Simulation summary

According to HSE06, N substituting for C in Ti3AlC (space group Cmcm) (1 in 6) has a DOS within ~0.4 eV of EF of 0.471 states/eV per atom. According to MS0, monoclinic Pt4VNb3Si4 (space group Pm) has a net magnetic moment μ of 0.15 μB per atom. At the HSE06 level, triclinic Cr3Zn2O8 (space group P-1) shows a theoretical min. direct gap of 2.06 eV. According to r2SCAN, trigonal AgRh2Sr6 (space group P-31m) has an unscreened free-carrier plasma energy ħω_p of 2.21 eV, a minimum Drude plasma frequency over polarization directions of 2.09 eV, a lowest-energy plasmon of 5.15 eV, a LSPR quality factor −ε′/ε″ (λ = 633 nm) of 0.39, an absorptance averaged over the solar spectrum in the opaque limit of 45 % and a luminous transmittance of a 10 nm thick film of 45 %. According to r²SCAN+U, NiIn2GeO6 (space group R3) (at 600 K) has a size of cubic forces relative to harmonic forces in per cent for classical thermal motion of 20, a four-phonon percentage of the total scattering rate of heat-carrying phonons of 7 and a percentage of κ_lat carried by phonon coherences of 10. At the r2SCAN level, monoclinic In2BaO4 (space group P2_1/m) shows a theoretical band gap Eg of 2.81 eV. In the lab, In2BaO4 (monoclinic, P21/c) shows a band gap of 2.8 eV (powder, diffuse reflectance). According to HSE06, triclinic C20H23N3O7 (space group P1) has a theoretical band gap Eg of 2.90 eV. According to r²SCAN with HSE06 band edges, Mg on Na's site in NaZnP (space group P4/nmm) (in the growth that favours it most) has a formation energy for EF in the middle of the band gap of 1.03 eV. According to PET-MAD-S 1.6+D3(BJ) (machine-learned potential), triclinic Sn2PtPdS8 (space group P-1) has a lowest zone-center optical phonon frequency (negative if imaginary) of 80.19 cm-1. At the OFR2 level, tetragonal Ni4Te3SO4 (space group I4mm) shows a DOS within ~0.4 eV of EF of 0.611 states/eV per atom, a spin polarisation of the electronic states near the Fermi level of 1.55 % and a largest on-site spin moment of 1.107 μ_B. At the r²SCAN+rVV10 level, orthorhombic ordered Mg0.5Zn0.5S (space group Pmn2_1) shows a mean atomic volume of 20.9 Å3/atom. At the r2SCAN level, the (10-12) facet of trigonal Zr4CN3 (space group P-3m1) shows a work function φ of 3.23 eV. At the r2SCAN level, orthorhombic VTa5 (space group Cmmm) shows a theoretical band gap Eg of 0.00 eV. According to r2SCAN, trigonal Ga6CoCa2 (space group P-3m1) has an electric field gradient Vzz at Ca of 1.25 ×10²¹ V/m², an electric field gradient asymmetry η at the calcium nucleus of 0.00, a Ca quadrupolar coupling constant CQ (absolute value) of 1.24 MHz, a highest nuclear quadrupole resonance frequency of calcium of 0.265 MHz, an electric field gradient Vzz at Co of -2.75 ×10²¹ V/m² and an electric field gradient asymmetry η at the cobalt nucleus of 0.00. According to rev-vdW-DF2, rhombohedral ordered Sn0.375Si0.625 (space group R3m) (under 4 GPa) has a mean atomic volume of 24.6 Å3/atom. At the rev-vdW-DF2 level, a sheet of Ni2SnTe2 (two layers, parallel, Te over Te) shows a DOS within ~0.2 eV of EF of 0.645 states/eV per atom. At the r2SCAN level, orthorhombic HfScC (space group Pmmn) shows a D(EF) with spin-orbit interaction of 0.62 per eV per atom and a cohesive energy Ec including the spin-orbit interaction of 6.57 eV/atom. According to HSE12s, monoclinic Sn2SiGe3 (space group Cm) has a theoretical band gap Eg of 0.39 eV. According to r2SCAN, orthorhombic Ga9Pd4La11 (space group Cmmm) has a formation energy of -0.73 eV/atom. At the r²SCAN+SOC level, BaRh2Si9 (space group C2/c) (remark: The undoped crystal's own electrons and holes change the coefficient by 10 μV/K or more up to 10¹⁹ per cm³ at 300 K, up to 10²⁰ at 600 K and up to 10²⁰ at 900 K, and the second set's often at heavier doping and lower temperature too. Those values hang on the gap, and on giving electrons and holes the same relaxation time. HSE06 gives these bands a gap of 0.33 eV) shows an undoped Seebeck coefficient along the best-conducting direction at 300 K of 271 μV K⁻¹, an undoped Seebeck coefficient along the best-conducting direction at 600 K of 246 μV K⁻¹, an undoped Seebeck coefficient along the best-conducting direction at 900 K of 225 μV K⁻¹, a Seebeck coefficient α without doping (second most conductive axis, T = 300 K) of -215 μV K⁻¹, a Seebeck coefficient α without doping (second most conductive axis, T = 600 K) of -165 μV K⁻¹ and a Seebeck coefficient α without doping (second most conductive axis, T = 900 K) of -128 μV K⁻¹. At the r2SCAN level, monoclinic Cr2ScK3Se6 (space group C2/m) shows a K 3p electron count per atom (filled states) of 6.0, an occupied K 3p band centre relative to the VBM of -14.05 eV, a Sc 3d electron count per atom (filled states) of 1.6, a Cr 3d electron count per atom (filled states) of 4.7, an occupied Cr 3d band centre relative to the VBM of -1.96 eV and a Se 4p electron count per atom (filled states) of 4.9. According to r²SCAN+rVV10 with HSE06 band edges, Fm-3m GeTe(111) on P63mc ZnS(10-10) [4H polytype] has a valence-band offset (film minus the substrate) of 1.70 eV and a conduction-band offset (film minus the substrate) of -1.46 eV. At the r²SCAN+SOC level, electrons in Pb3O4 (space group Pbam) shows a maximum PF/τ at 300 K of 5.9 ×10¹⁰ W/(m K² s), a maximum PF/τ at 600 K of 16 ×10¹⁰ W/(m K² s) and a maximum PF/τ at 900 K of 26 ×10¹⁰ W/(m K² s). At the PBEsol level, cubic AgNiTi2 (space group Fm-3m) shows a lowest zone-center optical phonon frequency (negative if imaginary) of 47.10 cm-1. According to r2SCAN, tetragonal GaNi2Sc3 (space group P4/mmm) has a λ_dip (reflectance) of 500 nm and a reflectivity at the dip of 41 %. At the r2SCAN level, weberite-type La3TaO7 (space group Cmcm) shows a r2SCAN band gap without spin-orbit coupling of 4.16 eV. Measurements on it find a band gap of 4.6 eV (orthorhombic weberite). At the r2SCAN level, hexagonal RhZrGe (space group P-62m) shows a mean atomic volume of 16.6 Å3/atom. According to HSE06+SOC, tetragonal gallium monoarsenide (space group P4_2/mnm) has an intrinsic carrier density at 600 K of 1.4e+14 per cm³ and an intrinsic carrier density at 900 K of 1.6e+16 per cm³. At the r²SCAN shifted to the HSE06 gap level, trigonal SnLiFrF6 (space group P312) shows an absorption threshold for vertical transitions at α = 1 μm⁻¹ of 7.55 eV, a theoretical absorption onset energy minus bandgap of 0.16 eV, an absorption threshold for vertical transitions at α = 10 μm⁻¹ of 8.24 eV, a 589 nm absorption coefficient due to k-conserving transitions of 0.00 per μm and an ideal PCE at 0.5 μm absorber thickness (direct transitions only) of 0.0 %. At the r2SCAN level, La4Rh2Ir (space group Fdd2) shows a resistivity × MFP, worst axis of 47.1 ×10⁻¹⁶ Ω m². At the r²SCAN+rVV10 level, triclinic C14H18F4I2N2S2 (space group P-1) shows a mean atomic volume of 10.6 Å3/atom. Experiment gives it a volume of 11.21 Å³/atom (180 K, diffraction). According to WC, a neutral gallium-on-arsenic antisite (Ga_As) in chalcopyrite Ga0.5Al0.5As (space group I-42d) (40-atom simulation cell) (remark: doubtful: the moment doesn't fit the electron count, so bands are partly filled on this k-mesh) has a total magnetization of the cell of 0.763 μ_B and a largest on-site spin moment of 0.079 μ_B.